First-principles data

When the (110) cubic tungsten oxide WO2 surface [Fm-3m, cubic] (thickness t = 3.5 Å) is calculated with PET-OMAD-S (machine-learned potential), the surface energy γ is 1.32 J/m².
When Rb4K2Hg2O [C2/m] is calculated with DFT-r2SCAN, the spontaneous magnetization is 0.012 T.
When KCoMoS3 [P21/m] is calculated with r2SCAN shifted to the HSE06 gap, the n∞ is 2.76, the high-frequency dielectric constant is 7.62, the refractive index n (λ = 589 nm) is 3.58, the long-wavelength birefringence is 0.731, the Δn at 589 nm is 1.786 and the E_onset (direct absorption, α = 1/μm) is 1.65 eV.
We ran DFT-r2SCAN on the (11-20) surface of MgHf2C [R3m] (9.8 Å film) and found that its surface energy γ is 2.05 J/m².
We ran DFT-r2SCAN on tetragonal La4Ge2Bi [I-42d, tetragonal] and found that its calculated E_gap is 0.00 eV.
We ran DFT-r2SCAN on monoclinic hafnium germanide Hf17Ge18 [P21, monoclinic] and found that its enthalpy of formation is -0.64 eV per atom.
When a-Si0.873N0.127:H (37 at.% H, 1.890 g/cm3) is calculated with r2SCAN+rVV10 (remark: a learned potential made the glass; this method failed its lab check; its conductivities tend to be low), the thermal conductivity (Allen-Feldman, 100 K) is 0.296 W/m-K, the thermal conductivity (Allen-Feldman, 150 K) is 0.375 W/m-K, the thermal conductivity (Allen-Feldman, 200 K) is 0.423 W/m-K, the thermal conductivity (Allen-Feldman, 250 K) is 0.454 W/m-K, the thermal conductivity (Allen-Feldman, 400 K) is 0.497 W/m-K and the thermal conductivity (Allen-Feldman, 500 K) is 0.510 W/m-K.
We ran DFT-HSE06 on triclinic Co(C2H8N2)(C2O4) [P-1, triclinic] and found that its calculated E_gap is 3.73 eV.
We ran BLYP on wakefieldite (VCeO4) and found that its cell length a is 7.487 angstrom and its lattice constant c is 6.549 angstrom. Experiment gives it a = 7.383, c = 6.485 Å (zircon, powder, XRD).
When hexagonal YRh2Cu3 intermetallic [P6/mmm, hexagonal] is calculated with DFT-r2SCAN, the Rh local moment is 0.35 μB.
When InB4O7 [Pmn21] (at 300 K) is calculated with DFT-r2SCAN, the a-axis phonon thermal conductivity κph is 3.6 W/m-K, the lattice thermal conductivity along the b axis is 8.3 W/m-K and the lattice thermal conductivity along the c axis is 7.4 W/m-K.
We ran r2SCAN+rVV10 on Ge replacing Ni (next to 8 Fe and 4 Mn) in tetragonal Mn3Fe6PdNi2 intermetallic [P4mm, tetragonal] (1 of 8 replaced) (remark: doubtful: it includes the strain energy of another functional's geometry) and found that its ΔE_sub is -0.60 eV.
When Ta replacing Si in sinoite (Si2ON2) is calculated with r2SCAN with HSE06 band edges, the free-to-bound emission linewidth at 300 K (hole capture in charge state 0) is 0.76 eV.
We ran DFT-r2SCAN on monoclinic radium nitride RaN2 [C2/c, monoclinic] and found that its total DOS at the Fermi energy calculated with SOC is 0.16 per eV per atom.
When orthorhombic LaMg6Zn6 intermetallic [Immm, orthorhombic] is calculated with DFT-r2SCAN, the C11 is 102 GPa, the C12 is 40.5 GPa, the C13 is 32.0 GPa, the C22 is 122 GPa, the C23 is 14.2 GPa and the C33 is 135 GPa.
When RuCu11 [C2/m] is calculated with DFT-r2SCAN, the density ρ is 9.478 g/cm³, the average distance from each atom to its closest neighbor is 2.513 angstrom, the cell length a is 8.502 angstrom, the b is 7.737 angstrom, the lattice constant c is 4.353 angstrom and the conventional unit cell angle β is 101.8 deg.